First-principles data

Zn2CdMgS4 [P3m1, #156]
functional: r2SCAN+D3(BJ)
calculated VBM–CBM gap: 2.26 eV

SnSe2 [R-3m]
functional: HSE06+D3(BJ)
calculated VBM–CBM gap: 0.99 eV
measured: SnSe2 (P-3m1): band gap 1.0 eV (n-type)

Zn3Sc2La [P4/mmm, #123]
functional: r²SCAN
calculated VBM–CBM gap: 0.00 eV

La2MgSiO6 [R-3, #148], -1.2% (0001) biaxial strain
functional: vdW-DF3-opt1
calculated VBM–CBM gap: 3.98 eV

GaAl3N4 [Amm2], +2% uniaxial strain along [100]
functional: GW (G0W0@HSE06)
calculated VBM–CBM gap: 4.90 eV
measured: Al0.75Ga0.25N (alloy, wurtzite, P63mc): band gap 5.25 eV (film, 300 K, deep-UV photoluminescence)

Sr3P2O2S6 [C2/m]
functional: HSE
calculated VBM–CBM gap: 2.78 eV

Nb2AcLaO8 [I-4, #82]
functional: r²SCAN
calculated VBM–CBM gap: 4.75 eV

BaV3NS4 [Pmmn]
functional: HSE
calculated VBM–CBM gap: 0.62 eV